DFT results

Q: What does r²SCAN+rVV10 give for Rb2In2Sb2O (C2/m)?
A: The average volume of rubidium atoms by Bader partitioning is 28.1 Å³, the average volume of indium atoms by Bader partitioning is 23.2 Å³, the average volume of antimony atoms by Bader partitioning is 46.4 Å³ and the average volume of oxygen atoms by Bader partitioning is 18.5 Å³.

Q: What does PBEsol give for TaNb3Ni4Ga4 (P-43m)?
A: The modulus of rigidity (Hill average) is 90.48 GPa, the VRH Young's modulus is 231.7 GPa, the highest Γ-point phonon frequency of the simulation cell is 278.4 cm^-1, the alloy formation enthalpy from the F-43m parent compounds TaNiGa and NbNiGa is -0.230 meV/atom, the Hill-averaged Poisson ratio is 0.281 and the isotropic aggregate VP is 5.798 km s⁻¹.

Q: What does r²SCAN with HSE06 band edges give for S incorporated on the P sublattice (SP) in SrSi7P10 (P1) (Wyckoff position 1a at (0.55, 0.16, 0.91), chemical potentials most favourable to the defect)?
A: The formation energy for EF in the middle of the band gap is 0.46 eV.

Task: estimate the r²SCAN result for ordered Hf0.25Zr0.75O2 (P-1).
Answer: formation energy per atom -3.8 eV/atom

Q: What does r²SCAN+DMFT at 600 K, paramagnetic give for Cu2V6O15 (P-1)?
A: The DMFT-calculated electronic gap of the paramagnet is 0.0 eV.

Task: estimate the r²SCAN result for HfTiInC (P-6m2).
Answer: ρλ along the worst axis 81.8 ×10⁻¹⁶ Ω m²

Task: estimate the r²SCAN result for MgNb2Co2 (P4/mbm) (remark: metallic, and in good metals electrons carry most of the heat).
Answer: bulk/shear modulus ratio 2.10, longitudinal wave velocity 5.78 km s⁻¹, S-wave velocity VS 3.12 km s⁻¹, average elastic wave velocity vm 3.48 km s⁻¹, characteristic Debye temperature Θ 419 K and κL,min 1.1 W/(m·K)

Task: estimate the r²SCAN result for TiMnCo2Pt2Al2 (P-4m2).
Answer: mean imaginary part of the interband dielectric function from 800 to 2500 nm 12

Task: estimate the HSE06 result for SrCaSn3O8 (Cm).
Answer: volume per atom 14 A^3/atom

Task: estimate the r²SCAN+U result for Ba3MnPu2O9 (P-3m1).
Answer: formation energy relative to the convex hull 28 meV/atom, ρ 7.85 g/cm^3 and SOC-corrected formation energy -3.162 eV/atom

Task: estimate the PBE+U result for ErBiW2O9 (Pnma).
Answer: formation energy per atom -2.5 eV/atom

Task: estimate the r²SCAN+rVV10 with HSE06 band edges result for interstitial H in cristobalite-like GeSe2 (I-42d).
Answer: (+1/−1) CTL above the VBM 1.43 eV and (+1/−1) CTL below the CBM 0.94 eV

Q: What does r²SCAN give for Y2Rh2Si3 (Cmcm)?
A: The Drude plasma frequency is 2.94 eV, the Fermi velocity vF (rms) is 3.34 ×10⁵ m/s, the ρλ is 21.4 ×10⁻¹⁶ Ω m², the lowest Drude plasma frequency is 2.20 eV, the largest intraband plasma frequency is 3.63 eV and the resistivity scaling figure of merit ρλ for the best axis is 14.7 ×10⁻¹⁶ Ω m².

Q: What does r²SCAN+D4 give for GaV4S8 (F-43m)?
A: The compression modulus is 85 GPa.
Experimentally, it has a bulk modulus of 116.3 GPa (single crystal, 295 K, single-crystal synchrotron X-ray diffraction in a diamond anvil cell).

Task: estimate the r²SCAN+rVV10 result for beta-gallium(II) sulfide (P6_3/mmc).
Answer: compressive thermal stress along a per unit temperature rise in a fixed cell at 300 K 1.3 MPa/K, temperature derivative of thermal pressure in the b direction at 300 K 1.3 MPa/K and compressive thermal stress along c per unit temperature rise in a fixed cell at 300 K 0.55 MPa/K

Task: estimate the r²SCAN+rVV10 result for AmS2Cl2 (C2/m).
Answer: elastic tensor component C46 -0.5 GPa

Q: What does r²SCAN+U give for Ca4Ti4O11 (P1)?
A: The electron effective mass at 5° from the b axis is 0.62 m_0, the effective mass of electrons at an angle of 5° to the normal of the (100) plane is 0.78 m_0 and the me*[001] is 34 m_0.

Q: What does rev-vdW-DF2 give for CaNb2Ru3 (P4/mmm)?
A: The formation energy per atom is -0.2 eV/atom.

Q: What does r²SCAN+U give for LiLa2FeO6 (R-3)?
A: The net spin moment is 0.0 μ_B/atom.

Task: estimate the r²SCAN result for Ca3AgZn2 (P4/mmm).
Answer: position of the reflectivity dip 540 nm and reflectance at the dip 41 %

Task: estimate the r²SCAN result for chromium disilicide (CrSi2) (Fddd) (calculated at 300 K).
Answer: 50% quantile of the κL-weighted phonon frequency distribution for a 100 nm grain size 220 cm^-1 and 90% quantile of the κL-weighted phonon frequency distribution for a 100 nm grain size 355 cm^-1

Q: What does r²SCAN+rVV10 with HSE06 band edges give for a ZrS2/phosphorene van der Waals heterostructure (remark: unreliable, as it has next to no gap)?
A: The conduction band offset (top layer relative to the bottom layer) is -1.07 eV.

Q: What does r²SCAN+D4 give for a neutral Cd monovacancy (VCd) (site 4 of 6) in Cd6STe5 (P3m1) (36-atom simulation cell, with respect to the elemental phases)?
A: The energy of formation is 2.8 eV.

Q: What does EAM (force field) give for Ta5Mo2 (R-3m) (remark: without LO-TO splitting)?
A: The highest phonon wavenumber at q = 0 (without LO–TO splitting) is 207 cm^-1.